Computed values

r2SCAN and r2SCAN+rVV10 predicts that tetragonal Zn3CdSe4 in No. 115 (remark: signs depend on the cell's orientation) has a r51^ion of 0.50 pm/V and a r13^ion of 0.22 pm/V.
DFT (r2SCAN) predicts that hexagonal In3AgPd2Y3 in No. 189 has a CIELAB lightness L* of 78, an a* value of -2, a CIELAB b* of 6 and a metric chroma C*ab of 6.
DFT (r2SCAN) gives double perovskite OsBa2NaO6 an unscreened free-carrier plasma energy ħω_p of 1.10 eV, a lowest volume plasmon energy Ep of 0.81 eV, a spectral width of the transmission window above the plasmon of 1.30 eV, a solar absorptivity of the opaque material of 76 %, a visible light transmission (VLT) through a 10 nm film of 73 % and a mean ε2 over 800–2500 nm (interband only, no Drude term) of 0.17.
hybrid DFT (HSE06) predicts that tetragonal AlGaCaS4 in No. 125 has a volume per atom of 22.2 Å^3/atom.
When EuSi2 (I41/amd) is measured, the resistivity is 37 μΩ cm (film, 56 nm, in the basal plane, 295 K, four-terminal measurement). DFT (PBEsol) gives EuSi2 in I41/amd an electrical resistivity at 300 K of 37.0 uOhm cm.
DFT (r2SCAN) gives monoclinic Cu2MgGeSe3Te in No. 8 an average distance from the Ge site to its 4 nearest neighbors of 2.462 Å.
r2SCAN+rVV10 with HSE06 band edges predicts that a substitutional S impurity at the Cl site in cubic Ca3AsCl3 in No. 221 (growth conditions giving the lowest defect formation energy) (remark: further charges may be stable) has a ΔHf (EF = E_VBM + Eg/2) of 0.79 eV.
r2SCAN+rVV10 with HSE06 band edges gives Br on Se's site in BiSe2 in C2/m (site 4i at 0.31 0 0.38) a (0/+) CTL above the VBM of 0.79 eV and a (0/+) CTL below the CBM of 0.00 eV.
r2SCAN+U+rVV10 predicts that monoclinic AuFe2Cl6 in No. 5 has an average QTAIM charge of Fe of 1.44 e, an average QTAIM charge of Au of 0.42 e and an average QTAIM charge of Cl of -0.55 e.
r2SCAN+rVV10 predicts that R3m BaTiO3(11-20) on F-43m SiGe(110) has a work per unit area to separate the interface into two free surfaces of 1.78 J/m^2, a d_min (film–substrate) of 1.70 Å and an interfacial dipole shift of -1.40 eV.
DFT (r2SCAN) predicts that rhombohedral Ga2InAu4 in No. 166 has a closest Au–Ga contact distance of 2.56 Å, an Au–Au nearest-neighbor distance of 2.85 Å and a closest Au–In contact distance of 2.85 Å.
DFT (r2SCAN) predicts that SrZn(OH)4·H2O in P-1 has an RMS atomic displacement (O, a axis, 298 K) of 0.130 Å, an rms displacement u_rms of O along [010] at T = 298 K of 0.137 Å, a square root of the c-axis mean-square displacement (MSD) of O at 298 K of 0.131 Å, an RMS atomic displacement (H, a axis, 298 K) of 0.185 Å, an rms displacement u_rms of H along [010] at T = 298 K of 0.190 Å and a square root of the c-axis mean-square displacement (MSD) of H at 298 K of 0.196 Å.
DFT (r2SCAN) predicts that B33 PtHf in No. 63 has a volume-normalised absorption cross-section of a small spherical particle in water over 400–700 nm of 16 μm²/μm³ and a volume-normalised absorption cross-section of a small spherical particle in water over 700–1350 nm of 5.3 μm²/μm³.
r2SCAN+rVV10 gives zirconium hafnium oxide glass (Zr0.89Hf0.11O2) (remark: a learned potential made the glass) an electronic contribution to the dielectric constant of 4.69 and a static dielectric constant ε0 of 23.9.
r2SCAN+rVV10 gives I4/mcm Pt3Ge(101) on I-42d AgInTe2(001) a d_min (film–substrate) of 2.60 Å and an interfacial dipole shift of 0.04 eV.
DFT (r2SCAN) predicts that rhombohedral Sc2SrO in No. 166 has a density ρ of 3.74 g/cm^3, an energy above the convex hull of competing phases of 338 meV/atom, a cohesive energy of 4.44 eV per atom and a total density of states (TDOS) at EF of 0.42 per eV per atom.